DFT-HSE06 predicts that a neutral missing Cd atom (next to 1 S and 3 Se) in MgCdSSe [Pm, monoclinic] (32 atoms/cell) has a theoretical largest energy gap near the Fermi level of 2.274 eV and a theoretical energy gap between occupied and unoccupied states of 2.274 eV. DFT-HSE06 gives an Ag atom occupying a Sn lattice site in cassiterite (tin dioxide) (1/8 substitution) (remark: doubtful: a missing or small moment may come from starting with too little spin, or none) a theoretical largest energy gap near the Fermi level of 1.069 eV, a cell spin magnetic moment of 0.000 μB and a largest local magnetic moment (spin contribution) of 0.000 μB. In experiments on undoped SnO2 (P42/mnm), the band gap is 3.6 eV (300 K, optical). DFT-HSE06 predicts that In4AlN5 [I-4m2] has a theoretical largest energy gap near the Fermi level of 1.036 eV and a theoretical energy gap between occupied and unoccupied states of 1.036 eV. SCAN0 gives stannite CZTS a theoretical largest energy gap near the Fermi level of 2.037 eV and a theoretical energy gap between occupied and unoccupied states of 2.037 eV.